PET-MAD, harmonic, on a structure that the potential relaxed and DFT didn't run on monoclinic Sc2WO5 (C2/m) finished: first phononic band gap edge ratio from a machine-learned interatomic potential (upper/lower, 1 when there is no gap) = 1.02, ZPE (MLIP) = 67.6 meV atom⁻¹, harmonic lattice entropy at 298 K from ML force field phonons = 139.2 J/(mol K)
r2SCAN run on monoclinic Sc6As3P2Te (C2/m) finished: hull distance = 36 meV atom⁻¹, cohesive energy of the solid = 5.07 eV atom⁻¹, electronic density of states at the Fermi level N(EF) = 0.19 per eV per atom, unrenormalized Sommerfeld coefficient γ0 = 5.4 mJ/(mol K²), calculated density = 4.57 g/cc, SOC-corrected formation energy = -1.588 eV atom⁻¹
r2SCAN run on orthorhombic HoPtSi (Pnma) (remark: 4f levels left out) finished: hull distance = 8 meV atom⁻¹, electronic density of states at the Fermi level N(EF) = 0.40 per eV per atom, unrenormalized Sommerfeld coefficient γ0 = 2.85 mJ/(mol K²), calculated density = 11.74 g/cc, SOC-corrected formation energy = -1.288 eV atom⁻¹
PBEsol+DMFT run on tetragonal NiZnAs (P4/nmm), (001) face, 11.0 Å thick layer finished: Sommerfeld coefficient = 6.132 mJ/(mol K²)
r2SCAN run on rhombohedral Ba6PtAgAu2 (R3) finished: hull distance = 36 meV atom⁻¹, cohesive energy of the solid = 3.33 eV atom⁻¹, electronic density of states at the Fermi level N(EF) = 0.64 per eV per atom, unrenormalized Sommerfeld coefficient γ0 = 15.0 mJ/(mol K²), calculated density = 5.81 g/cc, SOC-corrected formation energy = -0.546 eV atom⁻¹
r²SCAN+rVV10 run on rhombohedral Bi2Ge3Te6 (R3m) finished: S_vib(50 K) = 103 J/(mol K), S_vib(100 K) = 240 J/(mol K), S_vib(200 K) = 414 J/(mol K), S_vib(298 K) = 519 J/(mol K), S_vib(600 K) = 710 J/(mol K), S_vib(1000 K) = 849 J/(mol K); vs lab value: standard entropy = 553.7 J/(mol K) (powder, 298 K, EMF of concentration cells)
r2SCAN run on tetragonal Pt5AlGe (P4/mmm) finished: hull distance = 3 meV atom⁻¹, cohesive energy of the solid = 5.73 eV atom⁻¹, electronic density of states at the Fermi level N(EF) = 0.42 per eV per atom, unrenormalized Sommerfeld coefficient γ0 = 6.93 mJ/(mol K²), calculated density = 16.42 g/cc, SOC-corrected formation energy = -0.563 eV atom⁻¹
PBEsol+DMFT run on tetragonal ScNi2Cu4 (I4/mmm), (101) face, 3.7 Å thick layer finished: Sommerfeld coefficient = 9.317 mJ/(mol K²)